1. In2Ag3Ca (space group P63/mmc): r²SCAN imaginary part of the dielectric constant due to interband transitions at 3 eV 6.9, imaginary part of the dielectric constant due to interband transitions at 5 eV 3.7
2. Ir3Rh3W2 (space group Pm): r²SCAN real dielectric function ε1(633 nm) 19, dielectric loss factor ε″ at 633 nm wavelength 38
3. RbAg2TlSe2 (space group P-3m1): PET-OMat-S (machine-learned potential) lowest ω_opt(Γ) (< 0 if imaginary) 36.83 cm^-1
4. IrFe2Ba3O9 (space group P63mc): r2SCAN+U 2p orbital population per O atom (occupied states) 5.1, occupied O 2p band center relative to the valence band maximum -2.54 eV
5. Fe2OF3 (space group Amm2): r2SCAN+U 3d orbital population per Fe atom (occupied states) 5.9, occupied Fe 3d band center relative to the valence band maximum -5.27 eV, 2p orbital population per O atom (occupied states) 5.2, occupied O 2p band center relative to the valence band maximum -3.86 eV, 2p orbital population per F atom (occupied states) 5.7, occupied F 2p band center relative to the valence band maximum -5.82 eV
6. W2CuTbO8 (space group P-1): r²SCAN average volume per atom 12.3 Å³/atom [expt.: volume = 12.75 Å³/atom (diffraction)]
7. AlBeB (space group F-43m), p-type carriers: HSE06+SOC (S²σ/τ)_max at T = 300 K 18 ×10¹⁰ W/(m K² s), (S²σ/τ)_max at T = 600 K 44 ×10¹⁰ W/(m K² s), (S²σ/τ)_max at T = 900 K 73 ×10¹⁰ W/(m K² s)
8. trigonal Mg4Ta2O9(0001) with a tetragonal Ba4As2O(101) overlayer: r2SCAN+rVV10 with HSE06 band edges VBO (film relative to the substrate) 3.71 eV, CBO (film relative to the substrate) -1.04 eV
9. Sc2Cu3RhSi4 (space group C222): HSE heat of formation -0.67 eV per atom
10. AmLaO4 (space group R-3m): r²SCAN density of states at the Fermi energy including spin-orbit interaction 0.37 per eV per atom
11. AgZn2InS4 (space group I-42m), (102) surface: r²SCAN surface IP 5.92 eV
12. GaBiGeO5 (space group C2/c): HSE computed smallest direct gap 3.84 eV, bandgap calculated with spin–orbit coupling (SOC) 3.40 eV, computed direct band gap with SOC 3.42 eV
13. MoTlCl6 (space group R-3m): r2SCAN+U+rVV10 principal component of the electric field gradient at the chlorine site 11.2 ×10²¹ V/m², ηQ(Cl) 0.27, absolute value of eQV_zz/h at the chlorine nucleus 22.1 MHz, highest ν_NQR(Cl) 11.2 MHz
14. ZnAg6F12 (space group R-3): r²SCAN magnetization M 0.21 μ_B/atom
15. Ca2HgO3 (space group Immm): TM (remark: doubtful) hole effective mass (harmonic mean over directions) 1.079 mₑ
16. Al2SrAs2 (space group P63/mmc): r²SCAN ab-plane effective electron mass 0.24 mₑ, electron mass parallel to the c-axis 1.8 mₑ
17. AlNbIr2 (space group P4/mmm): r²SCAN (remark: metallic, and in good metals electrons carry most of the heat) electronic thermal conductivity from the Wiedemann–Franz law at 300 K 84 W m-1 K-1, bulk-to-shear modulus ratio 1.87, longitudinal acoustic velocity 5.64 km/s, speed of sound (transverse waves) 3.15 km/s, average sound velocity 3.51 km/s, Debye temperature (ΘD) 427 K, minimum phonon thermal conductivity 1.1 W m-1 K-1
18. AlZn2 (space group P-3m1): r²SCAN unscreened free-carrier plasma energy ħω_p 9.76 eV, minimum Drude plasma frequency over polarization directions 9.68 eV, lowest plasmon energy ħω_pl 13.62 eV, negative of the ratio of the real to the imaginary part of the permittivity at 633 nm 1.4, solar absorptance of an opaque sample 13 %, VLT (10 nm film) 11 %
19. ordered Mg0.25Hg0.75S (space group P-43m): r²SCAN shear modulus 16 GPa, tensile modulus 43 GPa
20. ordered SrAuAs0.5P0.5 (space group P-6m2): r²SCAN density of states at the Fermi energy including spin-orbit interaction 0.04 per eV per atom
21. Ga2PtNi3 (space group Cmmm): r²SCAN DOS at the Fermi level 0.44 per eV per atom
22. Co3GeSb5 (space group P2/m): r²SCAN total spin mag. moment incl. SO coupling 0.32 μB per formula unit
23. GaSnMoO6 (space group P42nm): r2SCAN+U bandgap pressure coefficient αP 2.9 meV/GPa, computed band-gap deformation potential dE_g/d ln V -0.65 eV, computed direct-gap volume deformation potential aV -0.59 eV, logarithmic derivative of the magnetic moment with respect to volume 0.57, bulk modulus 225 GPa
24. Ba2GaSbO (space group P21/m), at 600 K: r2SCAN+rVV10 κL 1.2 W m-1 K-1, isotopically pure lattice thermal conductivity 1.2 W m-1 K-1, lattice contribution to the thermal conductivity with 100 nm grains 1.0 W m-1 K-1, phonon thermal diffusivity Dph 0.89 mm²/s, constant-volume volumetric heat capacity ρc_v 1.37 MJ/(m³ K), Cv-weighted anharmonic phonon linewidth as % of frequency 3.9